{"formula": "tetragonal MnFe4Ni15", "sg": "P4/mmm", "xc": "r2SCAN", "lattice constant a [Å]": 3.522, "cell parameter along the c axis [Å]": 17.61, "volumetric mass density [g/cm3]": 8.808, "mean NN distance [Å]": 2.476}
{"formula": "tetragonal Cd3BeTe4", "sg": "I-42m", "case": "I(Te)", "xc": "r²SCAN+rVV10 with HSE06 band edges", "ε(-/+) − E_v [eV]": 1.94, "E_c − ε(-/+) [eV]": 0.12}
{"formula": "tetragonal LiMnAs", "sg": "P4/nmm", "xc": "revTPSS", "remark": "not the ground state", "density of electronic states g(E) within roughly 0.2 eV on either side of the Fermi level [states/eV per atom]": 0.466, "near-E_F spin polarization [%]": -33.14, "maximum local spin moment [μ_B]": 2.960, "expt.": "LiMnAs (tetragonal, antiferromagnetic, P4/nmm): ordered moment 3.72 μB (for Mn, 1.6 K, neutron powder diffraction)"}
{"formula": "tetragonal Fr2NaScBr2Cl4", "sg": "I4/mmm", "xc": "r²SCAN+SOC", "remark": "doubtful", "average electron effective mass [m_e]": 2.99}
{"formula": "rhombohedral Sn3PbO6", "sg": "R3", "xc": "PBEsol", "cell volume per atom [A^3/atom]": 17.8}
{"formula": "monoclinic Hf4ZrS4Se6", "sg": "Cm", "xc": "mTASK", "reciprocal of the direction-averaged inverse hole effective mass [m_e]": 0.337}
{"formula": "In2WN4", "sg": "Fd-3m", "xc": "r2SCAN", "volumetric mass density [g/cm3]": 8.68, "formation energy with respect to competing phases [meV atom⁻¹]": 93, "cohesive energy E_c [eV/atom]": 4.73}
{"formula": "hexagonal Sr6GaN5", "sg": "P63/mcm", "case": "(10-11) slab, Sr-terminated, with N, Sr and SrN beneath, from the bulk band edges", "xc": "HSE06", "E_vac − E_VBM [eV]": 2.79}
{"formula": "monoclinic NbCoB", "sg": "P21/m", "xc": "r2SCAN", "density of states at the Fermi level [per eV per atom]": 0.41}
{"formula": "monoclinic (C2H10N2)Br2", "sg": "C2/m", "xc": "r²SCAN+rVV10", "heat of formation [eV/atom]": -0.41}
{"formula": "SiO2", "sg": "C2221", "case": "electrons", "xc": "r²SCAN + spin-orbit coupling", "thermopower at 600 K for a doping level of 1e+18 cm⁻³ [μV K⁻¹]": -507, "thermopower at 600 K for a doping level of 1e+19 cm⁻³ [μV K⁻¹]": -311, "thermopower at 600 K for a doping level of 1e+20 cm⁻³ [μV K⁻¹]": -133}
{"formula": "rhombohedral ScWN3", "sg": "R3c", "xc": "r2SCAN", "remark": "signs depend on the cell's orientation", "electro-optic tensor element r33 [pm/V]": 13.7, "electro-optic tensor element r51 [pm/V]": 9.64, "electro-optic tensor element r13 [pm/V]": 3.49, "electro-optic tensor element r22 [pm/V]": 0.39}
{"formula": "PrP3O9", "sg": "C2221", "case": "(110) surface, ending in PrO over 2 O", "xc": "r2SCAN", "change in distance of the outermost O atoms from the slab midplane on relaxation [Å]": 0.01, "change in distance of the outermost Pr atoms from the slab midplane on relaxation [Å]": -0.32}
{"formula": "tetragonal MoRh4", "sg": "I4/m", "xc": "r2SCAN", "worst-axis ρ_0λ [×10⁻¹⁶ Ω m²]": 7.26}
{"formula": "monoclinic SrCa2PbTe4", "sg": "P2/m", "xc": "r²SCAN-L", "remark": "doubtful", "reciprocal of the direction-averaged inverse hole effective mass [m_e]": 0.731}
{"formula": "tetragonal Ca2Ag3GaGe4", "sg": "P-4m2", "xc": "r2SCAN", "nearest-neighbour Ag–Ge distance [Å]": 2.52, "nearest-neighbour Ga–Ge distance [Å]": 2.64, "nearest-neighbour Ca–Ag distance [Å]": 3.23}